Computed values

| formula | symmetry | observed | method | remark | K0 [GPa] |
|---|---|---|---|---|---|
| MgFe3O4 | P2/m | Mg0.25Fe0.75O (alloy, Fm-3m): bulk modulus 151.3 GPa (single-crystal XRD compression to 9 GPa) | r2SCAN+U | - | 171 |
| CaPt5 | P6/mmm | - | DFT-r2SCAN | - | 186 |
| Sc2ZrIn3 | P4/mmm | - | DFT-r2SCAN | - | 81 |
| Zr6SnBi2 | P-62m | - | DFT-PBEsol | - | 112 |
| yttrium ferroborate (YFe3(BO3)4) | P3_121 | - | r2SCAN+U | - | 164 |
| La2B8O15 | P2/c | - | DFT-r2SCAN | - | 189 |
| Mn2FeCoNi8 | Fmmm | - | MACE-MPA-0 (machine-learned potential) | not the ground state | 167 |
| hafnium germanate (HfGeO4) | I4_1/a | bulk modulus 242 GPa | BLYP | - | 195 |
| SC16 gallium(III) arsenide | - | GaAs (F-43m): bulk modulus 74.7 GPa | DFT-r2SCAN | - | 68 |
| Ni5Ir3 | Cmmm | - | DFT-PBEsol | - | 290 |
| Ba2YSnO6 | Fm-3m | - | DFT-PBEsol | - | 127 |
| Sc3MnRh4 | R-3m | - | DFT-r2SCAN | - | 155 |